DFT results

* Al$_{5}$Co [Pmmm]: EAM (force field) lowest optical phonon at the zone centre (negative if imaginary) 93.80 cm⁻¹
* CsAg2TaTe4 [Ama2]: r2SCAN+rVV10 volume 35 Å³ per atom
* MoHgO$_{4}$ [C2/c], p-type carriers: r2SCAN + spin-orbit coupling Seebeck coefficient at 300 K (doping 1e+18 per cm³) 634 μV/K, Seebeck coefficient at 300 K (doping 1e+19 per cm³) 436 μV/K, Seebeck coefficient at 300 K (doping 1e+20 per cm³) 245 μV/K, Seebeck coefficient at 300 K (doping 1e+21 per cm³) 94 μV/K
* Co$_{3}$Mn$_{2}$Si [P6$_{3}$/mmc]: r²SCAN volume 12 Å³ per atom
* ZnHf$_{4}$C$_{2}$S [P$\bar{6}$m2]: r²SCAN nearest neighbours (Hf–C) 2.27 Å, nearest neighbours (Hf–S) 2.64 Å, nearest neighbours (Hf–Zn) 2.96 Å
* GaNi$_{4}$La$_{2}$As$_{3}$ [P$\bar{4}$m2]: r²SCAN unscreened plasma energy of free electrons 3.91 eV, least unscreened plasma energy over polarisations 3.06 eV, lowest plasmon 15.43 eV, sunlight absorbed by an opaque piece 48 %, daylight through a 10 nm film 33 %, width of hyperbolic range 0.00 eV
* In8Se, (100) film, about 11 Å thick, with Ga for the outermost In: GGA-PBEsol density of states within about 0.2 eV of the Fermi level 0.411 states/eV per atom
* InMnKCl$_{4}$ [P2$_{1}$/m]: r2SCAN+U+rVV10 electron density of states mass 1.4 m_e, effective density of conduction states at 300 K 4e+19 per cm³, distance to the next conduction band of its spin 0.11 eV, hole mass 2.8 m_e, hole density of states mass 3.2 m_e, effective density of valence states at 300 K 1.5e+20 per cm³
* CuLaSrTeS$_{2}$ [Cmcm]: r2SCAN+rVV10 shifted to the HSE06 gap calculated onset above band gap 0.82 eV, onset of direct absorption at 10 per μm 3.31 eV, direct absorption at 589 nm 0.30 per μm, efficiency of an ideal solar cell 0.5 μm thick by direct absorption 11.5 %
* BeMgSe$_{2}$ [Cm], (010) face, 9.6 Å thin film: r²SCAN calculated band gap 3.2 eV
* Zr$_{2}$Ba$_{3}$S$_{7}$ [I4/mmm]: r2SCAN+rVV10 bulk over shear modulus 1.94, longitudinal sound speed 5.16 km/s, transverse sound speed 2.85 km/s, mean sound speed 3.17 km/s, Debye temperature 317 K, minimum lattice thermal conductivity 0.68 W/(m K)
* BaGe(BO3)2 [R-3]: r²SCAN electron Frohlich coupling 4.39, electron polaron binding 258 meV, electron polaron mass 4.3 m_e, hole Frohlich coupling 6.31, mean longitudinal polar phonon 57 meV
* Zn$_{2}$Cu$_{2}$NbTi$_{2}$ [C2/m]: r²SCAN states at the Fermi level 0.56 per eV per atom
* lambda-PrBO$_{3}$, Tm substituting for Pr (Tm$_{\mathrm{Pr}}$): r2SCAN with HSE06 band edges (remark: 4f levels left out) transition level above valence band (+1/0) 0.84 eV, transition level below conduction band (+1/0) 5.50 eV
* Sc2CrPd9 [P4/mmm]: r²SCAN log moment slope with log volume 0.56, hydrostatic bulk modulus 160 GPa
* C$_{7}$H$_{3}$ClN$_{2}$O$_{2}$ [P$\bar{1}$], under an applied pressure of 1.5 GPa: rVV10 volume 11 Å³ per atom; vs expt.: C7H3ClN2O2 (P-1) at ambient pressure: volume = 12.91 Å³/atom (294 K, diffraction)